Calculated properties

LaY3N4 in P2/c by HSE06 -> theoretical minimum direct energy gap 1.09 eV, theoretical band gap including spin-orbit coupling 1.06 eV
thortveitite-type Sc2Ge2O7, +3% biaxial strain parallel to (100), zero out-of-plane strain by r²SCAN -> static relative permittivity 15
Sr3AlAs3 in Cmce, Sr vacancy, site 8f at 0 0.17 0.15, in the growth that favours it most by r2SCAN+rVV10 with HSE06 band edges (remark: further charges may be stable) -> E_f(q = +2, E_F = E_VBM) 3.06 eV, E_f(q = -1, E_F = E_VBM) 2.76 eV, E_f(q = -2, E_F = E_VBM) 3.36 eV
La2Cu2Au3 in Cmcm by r²SCAN -> ΔH_f -0.6 eV/atom
SrPtZnAl in R3m by r²SCAN -> absorption cross section per particle volume (C_abs/V) for a small sphere immersed in water, 400 to 700 nm 40 μm²/μm³, absorption cross section per particle volume (C_abs/V) for a small sphere immersed in water, 700 to 1350 nm 5.0 μm²/μm³
BiCr3(BO3)4 in R32, (11-23) surface, ending in O (out of BO) over half a plane of O and Cr, from the bulk band edges by r2SCAN+U -> surface ionization energy 5.8 eV
ScGaZnO4 in R3m, (0001) biaxial strain, ε = +1.5% by r²SCAN -> lowest zone-centre optic mode frequency (negative when imaginary) 107.6 cm-1, average ε_∞ 4.066, orientationally averaged refractive index in the long-wavelength limit 2.016, optical anisotropy Δn (n_e − n_o) -0.035
Rh6PdPt in C2/m by r²SCAN -> imaginary part of the dielectric constant due to interband transitions at 0.5 eV 218, imaginary part of the dielectric constant due to interband transitions at 0.75 eV 92, imaginary part of the dielectric constant due to interband transitions at 1 eV 66, imaginary part of the dielectric constant due to interband transitions at 1.25 eV 52, imaginary part of the dielectric constant due to interband transitions at 1.5 eV 43, imaginary part of the dielectric constant due to interband transitions at 2 eV 28
CsCu5AuP2 in P4/mmm, compare: mixture by LDA -> V_LDA 17.48 Å³/atom, LDA formation energy -0.183 eV/atom
Cu2MgSnSe4 in I-4, Cr on Sn's site by r2SCAN with HSE06 band edges (remark: further charges may be stable) -> (0/−) acceptor level above the valence band 0.96 eV, (0/−) acceptor level below the conduction band 0.01 eV
Mg2Sc6NO in Fm-3m by r²SCAN (remark: doubtful: the average over energy may be far from the value at the Fermi level itself, and can even change the other way) -> mean density of states in a window of roughly ±0.2 eV centred on E_F 0.438 states/eV per atom
Cr2CoPt9 in P4/mmm by r²SCAN -> (V_xx − V_yy)/V_zz at the Co site 0.00
KLiBaCaH6 in F-43m by PBEsol ΔSCF, scaled to measurement (remark: in a strongly distorted host) -> estimated energy of the first Ce³⁺ 4f–5d absorption band 1.66 eV
CaC2-type BaO2, [001] axis strained uniaxially by -0.75% by HSE06 -> theoretical band-gap energy 3.7 eV
Cu2MgSiTe4 in I-4 by r2SCAN+rVV10 -> ΔH_f -0.3 eV/atom
CrCuAl2 in P4/mmm by r²SCAN -> ΔH_f -0.2 eV/atom
YbZn2As2 in P-3m1, n-type carriers by HSE06+SOC -> maximum power factor per unit relaxation time (PF/τ) for Seebeck magnitudes ≥ 100 μV/K at 300 K 13 ×10¹⁰ W/(m K² s)
Ba2Ca2P2O in I4/mmm by r2SCAN+rVV10 -> in-plane (ab) hole effective mass 0.27 m_e, m_h* (∥ c) 1.8 m_e
Sc6Pd2Si in P-62m by r²SCAN -> mean atoms-in-molecules (AIM) charge on Sc 1.33 e, mean atoms-in-molecules (AIM) charge on Pd -2.53 e, mean atoms-in-molecules (AIM) charge on Si -2.94 e
ordered Sb2S0.5Te2.5 in C2/m, isolated sheet, 1L by HSE06+D3 -> E_vac − E_CBM 4.2 eV
V6C5 in P3112, at 600 K by r²SCAN -> ω at 50% κ_ph accumulation 136 cm-1, ω at 90% κ_ph accumulation 196 cm-1
BeHgZn2S4 in I-42m by GGA-PBEsol -> lowest zone-centre optic mode frequency (negative when imaginary) 60.37 cm-1
NbRuCoPt in Pmmm, (001) biaxial strain, ε = -1.5% by WC -> mean density of states in a window of roughly ±0.2 eV centred on E_F 0.647 states/eV per atom, Fermi velocity averaged over the Fermi surface 4.153 10⁵ m/s
Nb2PdSe2S4 in C2/m by r2SCAN+SOC (remark: The undoped crystal's own electrons and holes change the coefficient by 10 μV/K or more up to 10²¹ per cm³ at 300 K, up to 10²¹ at 600 K and up to 10²¹ at 900 K, and the second set's often at heavier doping and lower temperature too. Those values, of which some even have their sign reversed, hang on the overlap, and on giving electrons and holes the same relaxation time. r2SCAN can close a real gap) -> intrinsic Seebeck coefficient along the direction of highest electrical conductivity at 300 K -6 μV K⁻¹, intrinsic Seebeck coefficient along the direction of highest electrical conductivity at 600 K -11 μV K⁻¹, intrinsic Seebeck coefficient along the direction of highest electrical conductivity at 900 K -14 μV K⁻¹, thermoelectric power of the undoped crystal along its second-best conducting axis at 600 K -25 μV K⁻¹, thermoelectric power of the undoped crystal along its second-best conducting axis at 900 K -35 μV K⁻¹
RbZnCrCl6 in P312 by HSE06 -> max. abs. magnetic moment per Cr atom (within atomic spheres) 2.77 μB
NbV2Co9 in P4/mmm by r²SCAN -> V NQCC (absolute value) 0.253 MHz, highest nuclear quadrupole resonance frequency of vanadium 0.054 MHz
PtPd3P in C2/m by HSE06 -> mean density of states in a window of roughly ±0.2 eV centred on E_F 0.308 states/eV per atom
BaNbO3(100) (Pm-3m)/CuAu3(100) (Pm-3m) junction by r2SCAN+rVV10 -> W_sep 1.90 J m⁻², shortest film–substrate distance 3.50 Å, contact potential difference Φ(BaNbO3) − Φ(CuAu3) -2.82 eV
Mn2FePt9 in P-3m1 by GGA-PBEsol -> C13 165.8 GPa, C33 427.1 GPa, C44 91.77 GPa, largest atomic spin magnetic moment 3.766 μB, ν (Hill average) 0.318, polycrystalline longitudinal sound velocity 4.646 km/s
TiN on top of AlAs(110) by r2SCAN with HSE06 band edges (remark: this method failed a lab check: a barrier's change between two contacts on one III–V crystal; this method failed a lab check: a barrier's change between two nitrides or other such compounds on Si or Ge) -> electron barrier height 0.677 eV, hole barrier height 1.32 eV
chalcopyrite AgAlS2 in I-42d, substitutional fluorine impurity at the sulfur site by r2SCAN with HSE06 band edges -> (+/−) transition level above the valence band 2.26 eV, (+/−) transition level below the conduction band 0.89 eV
CsOCN in Ima2 by r²SCAN -> bulk modulus B_0 19 GPa